Hole carriers in ZnCd₂S₃ (Imm2) was studied in r²SCAN+SOC, where its (S²σ/τ)_max at T = 300 K equals 16 ×10¹⁰ W/(m K² s), its (S²σ/τ)_max at T = 600 K equals 46 ×10¹⁰ W/(m K² s) and its (S²σ/τ)_max at T = 900 K equals 78 ×10¹⁰ W/(m K² s).
Within r²SCAN, Nb6FeRh (I4/mmm) is found to have a V/N of 16.8 Å^3/atom.
Within PBEsol, MgNaBO₃ (P1̄) is found to have a compression modulus of 88 GPa.
Within r²SCAN+rVV10, ordered LaTe₀.₂S₀.₈ (Immm) is found to have a V/N of 26.9 Å^3/atom.
Y(ClO4)3 (P63/m) was studied in r²SCAN, where its heat of formation equals -0.57 eV/atom.
Within r²SCAN, LaCo2Al (P63/mmc) is found to have an intensity reflection coefficient at 450 nm of 45 %, an intensity reflection coefficient at 550 nm of 52 %, an intensity reflection coefficient at 633 nm of 61 % and an intensity reflection coefficient at 650 nm of 62 %.
Within a photovoltaic cell's simulation (drift-diffusion, with HSE06's gap and AMSET on r²SCAN's bands), half-Heusler ZrPdGe (F-43m) is found to have a PCE under a 638 nm laser of 13.17 %, a fill factor (FF) under a 638 nm laser of 69 %, a Jsc/Pin (638 nm laser) of 464 mA/W and an open-circuit voltage (VOC) at a laser wavelength of 638 nm of 0.41 V.
BiCa₃Te₄ (I4/mmm) was studied in r²SCAN+rVV10, where its Fermi-level DOS projected onto Ca 3d orbitals (per eV per Ca atom) equals 0.006, its Fermi-level DOS projected onto Bi 6s orbitals (per eV per Bi atom) equals 0.009, its Fermi-level DOS projected onto Bi 6p orbitals (per eV per Bi atom) equals 0.51, its Fermi-level DOS projected onto Te 5s orbitals (per eV per Te atom) equals 0.008 and its Fermi-level DOS projected onto Te 5p orbitals (per eV per Te atom) equals 0.043.
amorphous Zr65Hf14Mg13Ta8 oxide was studied in r²SCAN+rVV10 (remark: a learned potential made the glass), where its volumetric mass density equals 6.081 g/cm^3, its E equals 128.516 GPa, its average coordination number of the cations equals 6.223, its average bond length d_avg equals 2.106 Å and its per-atom formation energy equals -3.540 eV/atom.
Zn₃MnSr₂Ge₄ (P4̄m2) was studied in r²SCAN, where its Fermi-level DOS projected onto Sr 4d orbitals (per eV per Sr atom) equals 0.11, its Fermi-level DOS projected onto Mn 3d orbitals (per eV per Mn atom) equals 0.11, its Fermi-level DOS projected onto Zn 3d orbitals (per eV per Zn atom) equals 0.008, its Fermi-level DOS projected onto Ge 4s orbitals (per eV per Ge atom) equals 0.033 and its Fermi-level DOS projected onto Ge 4p orbitals (per eV per Ge atom) equals 0.22.
Within r²SCAN, Ag₅RhCa₆ (Cmmm) is found to have an avg. Bader charge (Ca) of 1.32 e, an avg. Bader charge (Rh) of -1.84 e and an avg. Bader charge (Ag) of -1.22 e.
In₅PtCa (P4/mmm) was studied in PET-OMat-S (machine-learned potential), where its lowest zone-centre optic mode frequency (negative when imaginary) equals 57.63 cm-1.
Within r²SCAN+rVV10, Ba6P2NS (P21/c) is found to have an EFG tensor eigenvalue Vzz for P of -1.45 ×10²¹ V/m², a P quadrupolar asymmetry parameter ηQ of 0.87, an EFG tensor eigenvalue Vzz for N of 0.87 ×10²¹ V/m², a N quadrupolar asymmetry parameter ηQ of 0.42, a modulus of the nitrogen nuclear quadrupole coupling e²Qq/h of 0.430 MHz and a highest zero-field quadrupole resonance frequency of the N nuclei of 0.367 MHz.
Within r²SCAN+U, VCrF₈ (P2₁/c) is found to have a largest site-resolved magnetic moment of 2.37 μB, a saturation magnetisation μ_0M_s of 0.00 T and a FM stabilisation energy against the most favourable competing order of -8 meV per magnetic atom.
VRhGa2 (P4/mmm) was studied in r²SCAN, where its average Bader volume per V atom equals 12.4 Å^3, its average Bader volume per Rh atom equals 16.6 Å^3 and its average Bader volume per Ga atom equals 13.7 Å^3.
ReBi₃O₈ (I2₁3) was studied in r²SCAN, where its C11 equals 68.4 GPa, its C12 equals 28.4 GPa and its C44 equals 23.6 GPa.
Within HSE06, a (1 1 0)-oriented surface of AuPtCa₂ (P4/mmm) (5.0 Å thick film) is found to have a computed VBM–CBM gap of 0.00 eV.
Within r²SCAN, Zn₂AgLa₃ (P4/mmm) is found to have a bare Drude plasma energy of 3.82 eV, a lowest bare plasma energy over all polarisations of 3.17 eV, a lowest plasmon energy ħω_pl of 11.51 eV, a −ε1/ε2 at 633 nm of 0.34, a total solar absorptance of an opaque surface of 38 % and a daylight transmission at 10 nm thickness of 26 %.
Within r²SCAN, ordered ThNBr₀.₂₅Cl₀.₇₅ (I4mm) is found to have a lowest zone-centre optic mode frequency (negative when imaginary) of 83.12 cm-1, an average ε∞ of 5.518, a n∞ (orientational average) of 2.349 and an optical anisotropy Δn (ne − no) of -0.185.
CdTlKSe₂ (C2/m) was studied in r²SCAN+rVV10 shifted to the HSE06 gap, where its n∞ equals 2.43, its electronic part of the relative permittivity (εel) equals 5.91, its refractive index n (λ = 589 nm) equals 2.70, its long-wavelength birefringence equals 0.091, its double refraction for 589 nm light equals 0.216 and its direct absorption onset at α = 1 μm⁻¹ equals 2.31 eV.
amorphous lead tellurium oxide (Pb/(Pb+Te) = 0.48) was studied in r²SCAN+rVV10 (remark: a learned potential made the glass), where its density d equals 6.67 g/cm^3.
ordered BaPd₂Sn₁.₅Ge₀.₅ (P4̄m2) was studied in r²SCAN, where its real part of the dielectric function at 633 nm equals -9.5 and its Im(ε) at 633 nm equals 10.
Within r²SCAN+rVV10, C₁₂H₁₄CaN₈ (P2₁/c) is found to have a m* of holes at 3° from the c-axis of 3.9 m_0, a b-axis hole effective mass of 6.2 m_0 and a hole effective mass at 3° from the normal to the bc plane of 34 m_0.
In experiments on unstrained GaAs (F-43m), the volume is 22.59 Å³/atom (diffraction). SC16 GaAs (biaxial ε∥ = +0.8%, (001) plane) was studied in PET-OMat-S (machine-learned potential), where its V/N equals 22.2 Å^3/atom.